Calculated properties

Calculations on Sr3OsO6 [P-1] with DFT-r2SCAN yield a bulk modulus of 110 GPa.
Calculations on In₂CrO₆ [I4̄2m] with DFT-r2SCAN yield a bulk modulus of 154 GPa.
With DFT-r2SCAN, we obtain for Pd6Ge2As [P-62m] a bulk modulus of 162 GPa.
Calculations on Sb₄As₂Se₃ [C2/m] with r2SCAN+rVV10 yield a bulk modulus of 33 GPa.
Calculations on Nb₃VSe₈ [R3̄m] with r2SCAN+rVV10 yield a bulk modulus of 38 GPa.
With r2SCAN+U, we obtain for sillenite Bi₁₂CoO₂₀ a bulk modulus of 62 GPa.
Calculations on MgTiB₄ [Pmmm] with DFT-r2SCAN yield a bulk modulus of 202 GPa.
With DFT-r2SCAN, we obtain for AlB2-type hafnium diboride a bulk modulus of 257 GPa. When it is measured, the bulk modulus is 210 GPa (298 K, derived from measured Young's and shear moduli; common value for TiB2, ZrB2 and HfB2).
Calculations on Suzuki-type Na₆MnCl₈ with r2SCAN+U yield a bulk modulus of 24 GPa.
Calculations on PdAl4Si [I41/amd] with DFT-PBEsol yield a bulk modulus of 99 GPa.
With r2SCAN+rVV10, we obtain for Ba₃Sr₃As₂P₄ [P6̄2m] a bulk modulus of 44 GPa.
Calculations on iron diboride [Pmmn] with DFT-r2SCAN yield a bulk modulus of 278 GPa.
With DFT-r2SCAN, we obtain for BaRh₆Ge₃Si [P6̄m2] a bulk modulus of 174 GPa.
With DFT-r2SCAN, we obtain for Nb₂MoRu [P4/mmm] a bulk modulus of 239 GPa.
Calculations on LaScS2 [R-3m] with DFT-r2SCAN yield a bulk modulus of 93 GPa.
With r2SCAN+rVV10, we obtain for SbSe [Cmce] a bulk modulus of 31 GPa.
With r2SCAN+rVV10, we obtain for fluorite cadmium fluoride a bulk modulus of 118 GPa. Experimentally, CdF2 (Fm-3m) has a bulk modulus of 100.56 GPa (fluorite, 295 K, isothermal, ultrasonic pulse).
With PET-OMat-S (machine-learned potential), we obtain for Sr₂HfTe₄ [Pbam] a bulk modulus of 33 GPa.
Calculations on MnGaTaO₆ [P4₂nm] with r2SCAN+U yield a bulk modulus of 236 GPa.
Calculations on AuIn₄Sb [R3̄m] with PET-MAD-S 1.6 (machine-learned potential) yield a bulk modulus of 49 GPa.
Calculations on SrPdRhO6 [P312] with DFT-r2SCAN yield a bulk modulus of 101 GPa.
With DFT-r2SCAN, we obtain for WFe₃Ni₁₂ [P4/mmm] a bulk modulus of 225 GPa.
With DFT-r2SCAN, we obtain for AgAlCr₄S₈ [F4̄3m] a bulk modulus of 92 GPa.
Calculations on Ru₆Al₅Si [Cmmm] with DFT-r2SCAN yield a bulk modulus of 232 GPa.
Calculations on half-Heusler TiPdGe with PET-OMat-S (machine-learned potential) yield a bulk modulus of 135 GPa.
Calculations on TaWZr₂S₈ [P3m1] with rVV10 yield a bulk modulus of 49 GPa.
With r2SCAN+D4, we obtain for Ti₂CBr₂ [P3̄m1] a bulk modulus of 56 GPa.
With DFT-r2SCAN, we obtain for La₂Cu₄InGa₃ [P4̄m2] a bulk modulus of 90 GPa.
With DFT-r2SCAN, we obtain for coesite (silica) a bulk modulus of 105 GPa. As measured, SiO2 (C2/c) has a bulk modulus of 103 GPa (coesite-I (monoclinic), single crystal, single-crystal XRD in diamond anvil cell).
Calculations on BaRuIrAs₂ [I4̄m2] with DFT-r2SCAN yield a bulk modulus of 91 GPa.
Calculations on Zn3Ga2Se6 [R3] with DFT-r2SCAN yield a bulk modulus of 46 GPa.
With DFT-r2SCAN, we obtain for Ba₃Mg₂Ag₄Zn₂ [P3̄m1] a bulk modulus of 33 GPa.